Computed values

TiIrGa5 (P4/mmm) was studied in PBEsol+DMFT, where its theoretical electronic band gap equals 0.00 eV. Within DFT (r2SCAN), In<sub>2</sub>PdYb (Cmcm, no. 63) is found to have a theoretical electronic band gap of 0.00 eV. Within revTPSS, Zr<sub>3</sub>Si (I-4, no. 82) is found to have a theoretical electronic band gap of 0.00 eV. Measurements on Zr3Si (Ti3P type, P42/n) find a band gap of 0 eV (a metal, no gap). Within hybrid DFT (HSE06), SnCdKRb (Amm2, no. 38) is found to have a theoretical electronic band gap of 0.37 eV. C<sub>4</sub>H<sub>8</sub>O<sub>8</sub>V (Aea2, no. 41) was studied in hybrid DFT (HSE06), where its theoretical electronic band gap equals 4.43 eV. Within DFT (r2SCAN), Cu2HgSnS3Te (Cm) (+1.8% shear strain between [001] and [010]) is found to have a theoretical electronic band gap of 0.00 eV. Within hybrid DFT (HSE06), AmBiSr<sub>2</sub>O<sub>6</sub> (P2<sub>1</sub>/c, no. 14) is found to have a theoretical electronic band gap of 1.52 eV. Ca<sub>2</sub>BaO<sub>3</sub> (Immm, no. 71) was studied in DD-r²SCANH, where its theoretical electronic band gap equals 5.14 eV. Within DFT (r2SCAN), AlAu<sub>2</sub>BSe<sub>4</sub> (I-4, no. 82) is found to have a theoretical electronic band gap of 0.69 eV. Rb2U2TiSe6 (C2/m) was studied in r²SCAN+rVV10, where its theoretical electronic band gap equals 0.00 eV. Within hybrid DFT (HSE06), Ba4AsS2Br (P2/m) is found to have a theoretical electronic band gap of 0.97 eV. Within HSEsol, CdHg<sub>2</sub>SeTe<sub>2</sub> (Cm, no. 8) (constrained to the Hg<sub>2</sub>ZnSeTe<sub>2</sub> lattice) is found to have a theoretical electronic band gap of 0.35 eV. Within DFT (r2SCAN), AlPt<sub>2</sub>HfSr (I-4m2, no. 119) is found to have a theoretical electronic band gap of 0.00 eV. CuInF6 (R-3) was studied in DFT (r2SCAN), where its theoretical electronic band gap equals 2.11 eV. Zn<sub>2</sub>CuLi (P6<sub>3</sub>/mmc, no. 194) was studied in DFT (r2SCAN), where its theoretical electronic band gap equals 0.00 eV. Within hybrid DFT (HSE06), MgAg<sub>2</sub>Li<sub>2</sub>F<sub>6</sub> (C2/m, no. 12) is found to have a theoretical electronic band gap of 4.14 eV. KN<sub>3</sub> (R-3m, no. 166) was studied in evGW0@r²SCAN, where its theoretical electronic band gap equals 7.41 eV. Within GLLB-SC, cristobalite-type AlPO<sub>4</sub> (I-4, no. 82) (uniaxially strained by +0.75% along [100]) is found to have a theoretical electronic band gap of 10.36 eV. Measurements on unstrained AlPO4 (phase not stated) find an optical gap of 8.1 eV. GaAu<sub>2</sub>MgBa (100) (I-4m2, no. 119) (8.9 Å thick film) was studied in hybrid DFT (HSE06), where its theoretical electronic band gap equals 0.00 eV. Within SG4, Ti2GaC (R3m) is found to have a theoretical electronic band gap of 0.00 eV. TiS<sub>2</sub> (R-3m, no. 166) was studied in r²SCAN+rVV10+SOC, where its theoretical electronic band gap equals 0.15 eV. Experimentally, TiS2 (P-3m1) has a band gap of 0.2 eV (approximate, degenerate semiconductor). AgSc(CO3)2 (R-3) was studied in G0W0 with spin-orbit coupling, where its theoretical electronic band gap equals 5.81 eV. La2Rh3Au (R-3m) (on the lattice of La2Rh3Ni) was studied in hybrid DFT (HSE06), where its theoretical electronic band gap equals 0.00 eV. (H3O)2MgZr2(SO4)6·2H2O (P1) was studied in hybrid DFT (HSE06), where its theoretical electronic band gap equals 4.27 eV. The (100) surface of Cr2As (P4/nmm) (5.2 Å film) was studied in PBEsol+DMFT, where its theoretical electronic band gap equals 0.00 eV. Within hybrid DFT (HSE06), CsKPdCl4 (Pmmm) (+1.5% biaxial strain in the (001) plane) is found to have a theoretical electronic band gap of 3.26 eV. InAu<sub>5</sub>Cu<sub>2</sub> (I4/mmm, no. 139) was studied in DFT (r2SCAN), where its theoretical electronic band gap equals 0.00 eV. Within hybrid DFT (HSE06), ScCa<sub>2</sub>NaBr<sub>8</sub> (P2/m, no. 10) is found to have a theoretical electronic band gap of 4.36 eV. Pt4AuCu (P4/mmm) was studied in DFT (r2SCAN), where its theoretical electronic band gap equals 0.00 eV. Hf5Pt3 (P-4m2) was studied in DFT (r2SCAN), where its theoretical electronic band gap equals 0.00 eV. Cu<sub>2</sub>BaO<sub>2</sub> (I4<sub>1</sub>/amd, no. 141) was studied in hybrid DFT (HSE06), where its theoretical electronic band gap equals 2.68 eV. A nanosheet of SiP (R-3m, no. 166) (2 monolayers) was studied in DFT (LDA), where its theoretical electronic band gap equals 0.94 eV. Experiment gives bulk SiP (Cmc21) a band gap of 1.71 eV.